First-principles data

Task: estimate the rVV10 result for monoclinic In2Se2S (No. 8).
Answer: lowest zone-centre optic mode frequency (negative when imaginary) 29.91 cm⁻¹

Q: What does r2SCAN meta-GGA give for alpha-NaAlH4?
A: The absolute value of eQV_zz/h at the aluminum nucleus is 3.32 MHz, the frequency of the uppermost Al NQR line is 0.997 MHz, the EFG V_zz (H) is 0.94 ×10²¹ V/m², the η of the EFG at H is 0.13, the absolute value of eQV_zz/h at the hydrogen nucleus is 0.065 MHz and the frequency of the uppermost H NQR line is 0.051 MHz.

Q: What does HSE06 hybrid DFT give for tetragonal InGaN2 (No. 122) (+0.5% biaxial strain in the (001) plane)?
A: The theoretical band gap is 1.46 eV.
Experimentally, In0.5Ga0.5N (alloy, wurtzite, P63mc) has a band gap of 1.75 eV (film, 295 K, optical absorption).

Task: estimate the HSE06 hybrid DFT result for rhombohedral Rb2ZnU3S8 (No. 160).
Answer: theoretical band gap 2.28 eV

Task: estimate the r²SCAN+SOC result for conduction electrons in tetragonal AgAlSnSe4 (No. 82).
Answer: peak thermoelectric power factor per relaxation time at 300 K 5.4 ×10¹⁰ W/(m K² s), peak thermoelectric power factor per relaxation time at 600 K 15 ×10¹⁰ W/(m K² s) and peak thermoelectric power factor per relaxation time at 900 K 22 ×10¹⁰ W/(m K² s)

Q: What does r2SCAN meta-GGA give for monoclinic Ba5In4 (No. 12)?
A: The C11 is 28.9 GPa, the C12 is 23.1 GPa, the C13 is 5.9 GPa, the C22 is 43.9 GPa, the C23 is 9.1 GPa and the C33 is 41.7 GPa.

Q: What does HSE06+SOC give for holes in cubic BAs (No. 216)?
A: The S at carrier concentration 1e+18 cm⁻³ and T = 300 K is 426 μV/K, the S at carrier concentration 1e+19 cm⁻³ and T = 300 K is 237 μV/K, the S at carrier concentration 1e+20 cm⁻³ and T = 300 K is 95 μV/K and the S at carrier concentration 1e+21 cm⁻³ and T = 300 K is 32 μV/K.

Task: estimate the r²SCAN+rVV10 result for triclinic C9H10ClNO (No. 2).
Answer: EFG V_zz (O) -13.7 ×10²¹ V/m², η of the EFG at O 0.66, absolute value of eQV_zz/h at the oxygen nucleus 8.48 MHz, frequency of the uppermost O NQR line 2.38 MHz, EFG V_zz (N) 3.81 ×10²¹ V/m² and η of the EFG at N 0.43

Task: estimate the r2SCAN meta-GGA result for monoclinic Na2BiSbS4 (No. 10).
Answer: theoretical minimum direct band gap with spin-orbit coupling 1.29 eV

Q: What does r²SCAN+U shifted to the HSE06 gap give for Cs2TiF5 (Pmmm)?
A: The direct optical absorption onset E_onset at 1 μm⁻¹ is 5.23 eV, the theoretical optical absorption onset relative to E_g is 1.97 eV, the direct optical absorption onset E_onset at 10 μm⁻¹ is 7.99 eV, the 589 nm absorption coefficient due to k-conserving transitions is 0.00 per μm and the ideal solar cell efficiency for a 0.5 μm thick absorber with direct absorption only is 0.0 %.

Task: estimate the HSE06 hybrid DFT result for the point defect S_O in a-La2Si2O7 (mean over sites) (remark: this method failed its lab check; a learned potential made the glass).
Answer: ε(2+/1+) − E_v 2.47 eV, E_c − ε(2+/1+) 3.37 eV, ε(1+/0) − E_v 1.31 eV, donor ionization energy (1+/0) 4.53 eV, acceptor ionization energy (0/1−) 5.57 eV and E_c − ε(0/1−) 0.27 eV

Task: estimate the r2SCAN meta-GGA result for orthorhombic BaZnSn2 (No. 63).
Answer: Sn 5p orbital occupancy per atom 3.4 and Sn 5p-band center vs. E_F (occupied states) -2.54 eV

Task: estimate the r2SCAN meta-GGA result for CaGa2As2 (R-3m) (at 300 K).
Answer: frequency ω at which the normalized cumulative κ_L of 100 nm grains reaches 50% 78 cm⁻¹ and frequency ω at which the normalized cumulative κ_L of 100 nm grains reaches 90% 164 cm⁻¹

Q: What does r²SCAN+rVV10 give for triclinic ScPSe3S (No. 2)?
A: The effective mass of electrons is 0.92 m_e.

Task: estimate the HSE06+D3 result for rock-salt AgCl.
Answer: elastic tensor component C33 75.9 GPa, elastic tensor component C44 5.9 GPa and elastic tensor component C66 5.9 GPa
In the lab, AgCl (Fm-3m) shows a C44 of 6.25 GPa (NaCl structure, single crystal, 298 K).

Task: estimate the r²SCAN with HSE06 band edges result for a-Al2O3 covered by crystalline Ti3HfN4, with 7 O/nm² at the interface (remark: a learned potential made the glass; doubtful).
Answer: E_F − E_v at the interface 2.495 eV

Task: estimate the PBEsol+DMFT result for Hf4CrC2N3 (I4mm) (remark: not the ground state).
Answer: long-time d-shell moment in the paramagnet (maximum over sites) 2.244 μB and largest instantaneous d-shell magnetic moment 2.730 μB

Q: What does r2SCAN meta-GGA give for a random alloy of Sc1.958Al0.042O3 (Ia-3)?
A: The cell volume per atom is 11.8 Å^3/atom.

Task: estimate the G0W0 with spin-orbit coupling result for pyrite-type MgSe2 (No. 205).
Answer: theoretical band gap 3.23 eV

Task: estimate the r2SCAN meta-GGA result for Zr2IrSn (Pnma).
Answer: theoretical band gap 0.00 eV

Task: estimate the r2SCAN meta-GGA result for a solid solution of tellurium in rhodium at a temperature of 700 K.
Answer: Gibbs free energy of grain boundary segregation -0.919 eV, GB segregation energy at the energetically preferred site -1.118 eV and excess volume per solute atom 6.102 Å^3

Q: What does r²SCAN+rVV10 give for a (103) slab of tetragonal CdSiSb2 (No. 122)?
A: The specific surface energy is 0.66 J/m2.

Task: estimate the OFR2 result for the point defect Pb_In in orthorhombic Au4Zn3In (No. 51) (1 in 4) (remark: doubtful: it includes the strain energy of another functional's geometry).
Answer: ΔE_sub 0.77 eV

Q: What does r2SCAN meta-GGA give for orthorhombic LaYIr2Ge4 (No. 71)?
A: The formation enthalpy is -0.90 eV per atom.